Computed values

We ran hybrid DFT (HSE06) on scheelite LuNbO4 (I41/a) (+0.8% biaxial strain in the (001) plane) and found that its strain normal to the (001) plane is -0.486 %. When amorphous Si<sub>0.16</sub>Sb<sub>0.15</sub>Te<sub>0.345</sub>Se<sub>0.345</sub> is calculated with a learned potential, the density is 4.561 g/cm³, the number density is 29.21 atoms/nm³ and the mean coordination is 2.601. We ran r2SCAN+rVV10 on Bi<sub>2</sub>Al<sub>4</sub>O<sub>9</sub> (Pbam) and found that its volume is 11.8 Å³ per atom. Experiment gives it a volume of 11.87 Å³/atom (diffraction). When Sr<sub>2</sub>ZnO<sub>2</sub>Cl<sub>2</sub> (I4/mmm) is calculated with DFT (r2SCAN), the lowest optical phonon at the zone centre (negative if imaginary) is 94.20 cm⁻¹. We ran DFT (r2SCAN) on antimony sulfate (P2<sub>1</sub>/c) and found that its hole mass (along b) is 1.4 m_e, its hole mass (at 10° from [101]) is 15 m_e and its hole mass (at 11° from [10−1]) is 28 m_e. When UAu<sub>2</sub>Si<sub>2</sub> (P4/nmm) is calculated with DFT (r2SCAN), the sizes of spin moments (with spin-orbit coupling, U) is 2.50 μB. We ran HSE06 with spin–orbit coupling on holes in Al2CS (I-42d) and found that its Seebeck coefficient at 900 K (doping 1e+18 per cm³) is 789 μV/K, its Seebeck coefficient at 900 K (doping 1e+19 per cm³) is 591 μV/K, its Seebeck coefficient at 900 K (doping 1e+20 per cm³) is 394 μV/K and its Seebeck coefficient at 900 K (doping 1e+21 per cm³) is 207 μV/K. When CoGa2 (P4/mmm) is calculated with DFT (r2SCAN), the magnetic moment is 0.02 μB per atom. We ran r2SCAN+rVV10 on PdS(110) [P4<sub>2</sub>/m] with a TiSi(001) [Pnma] overlayer (remark: this method failed a lab check: work of separation) and found that its work of separation is 1.98 J/m². When scandium iodate (R-3) is calculated with r2SCAN+rVV10, the shear modulus is 21.9 GPa, the Young's modulus is 56.0 GPa, the Poisson ratio is 0.28, the density is 4.99 g/cm³, the hydrostatic bulk modulus is 40.4 GPa and the universal anisotropy index is 2.0. When W<sub>2</sub>MoCo<sub>3</sub> (110) (Pmm2) (6.4 Å thick) is calculated with hybrid DFT (HSE06), the work function is 4.92 eV. When NaTl<sub>2</sub>PS<sub>4</sub> (I-42m) is calculated with r2SCAN+rVV10 shifted to the HSE06 gap, the refractive index at 589 nm (across c) is 2.80 and the refractive index at 589 nm (along c) is 2.71.